{"compound": "monoclinic aluminum vanadium oxide AlV3O9", "space_group": "C2/c", "system": "Si_V, crystallographic site 4e, x/a = 0, y/b = 0.49, z/c = 0.25", "method": "r²SCAN with HSE06 band edges", "remark": "further charges may be stable", "emission width at 300 K (electron capture at charge 0) [eV]": 0.61}
{"compound": "cubic intermetallic TiMnIrZn", "space_group": "F-43m", "method": "r²SCAN", "interband ε2 (0.5 eV)": 35, "interband ε2 (0.75 eV)": 24, "interband ε2 (1 eV)": 16, "interband ε2 (1.25 eV)": 25, "interband ε2 (1.5 eV)": 28, "interband ε2 (2 eV)": 16}
{"compound": "rhombohedral zinc indium gallium selenide Zn3InGaSe6", "space_group": "R3", "method": "SevenNet-0 (machine-learned potential)", "lowest optical phonon at the zone centre (negative if imaginary) [cm⁻¹]": 50.14}
{"compound": "Ru4Ni5", "space_group": "I4/mmm", "method": "GGA-PBEsol", "lowest optical phonon at the zone centre (negative if imaginary) [cm⁻¹]": 135.3}
{"compound": "monoclinic Yb2Ti2O5Se2", "space_group": "C2/m", "method": "r²SCAN", "nearest neighbours (Ti–O) [Å]": 1.80, "nearest neighbours (Yb–O) [Å]": 2.39, "nearest neighbours (Yb–Se) [Å]": 2.88}
{"compound": "monoclinic sodium vanadium chloride Na2VCl5", "space_group": "C2/m", "method": "r²SCAN+U+rVV10 shifted to the HSE06 gap", "refractive index at 589 nm (along b)": 1.69, "refractive index at 589 nm (perpendicular to the bc plane)": 1.78, "refractive index at 589 nm (along c)": 1.81}
{"compound": "Mg2VWO6", "space_group": "P1", "method": "r²SCAN+U and HSE06", "static dielectric constant": 17.9}
{"compound": "BeAlSiO4(OH)", "space_group": "P21/c", "method": "HSEsol", "volume [Å³ per atom]": 8.5, "lab value": "volume 8.67 Å³/atom (diffraction)"}
{"compound": "trigonal strontium plutonium ruthenium oxide SrPuRuO6", "space_group": "P-31c", "method": "r²SCAN shifted to the HSE06 gap", "calculated onset above band gap [eV]": 0.26, "onset of direct absorption at 10 per μm [eV]": 2.68, "direct absorption at 589 nm [per μm]": 0.00, "efficiency of an ideal solar cell 0.5 μm thick by direct absorption [%]": 11.2}
{"compound": "triclinic rubidium lead oxide Rb2Pb4O7", "space_group": "P-1", "method": "r²SCAN", "elastic constant (C24) [GPa]": 0.3, "elastic constant (C25) [GPa]": -0.2, "elastic constant (C26) [GPa]": -0.1, "elastic constant (C34) [GPa]": 0.9, "elastic constant (C35) [GPa]": 0.6, "elastic constant (C36) [GPa]": 0.3}
{"compound": "Ba2LaCu2NbO8", "space_group": "I4/mcm", "method": "r²SCAN+U", "formation energy [eV per atom]": -2.68}
{"compound": "TaMo3", "space_group": "Imma", "method": "r²SCAN", "states at the Fermi level [per eV per atom]": 0.40}
{"compound": "monoclinic intermetallic Sr2Zn2In", "space_group": "C2/c", "method": "r²SCAN", "remark": "metallic, and in good metals electrons carry most of the heat", "bulk over shear modulus": 1.59, "longitudinal sound speed [km/s]": 3.63, "transverse sound speed [km/s]": 2.13, "mean sound speed [km/s]": 2.36, "Debye temperature [K]": 232, "minimum lattice thermal conductivity [W/(m K)]": 0.48}
{"compound": "rhombohedral intermetallic BaIrIn2(11-20) slab", "space_group": "R3m", "system": "slab thickness = 7.0 Å", "method": "r²SCAN", "work function [eV]": 2.62}
{"compound": "Zn2SiO4", "space_group": "I-42m", "system": "at 300 K", "method": "r²SCAN", "frequency below which heat is carried (50%) [cm-1]": 57, "frequency below which heat is carried (90%) [cm-1]": 116}
{"compound": "triclinic C13H11ClO4", "space_group": "P-1", "method": "HSE", "calculated least direct gap [eV]": 3.52, "calculated band gap with spin-orbit coupling [eV]": 3.19}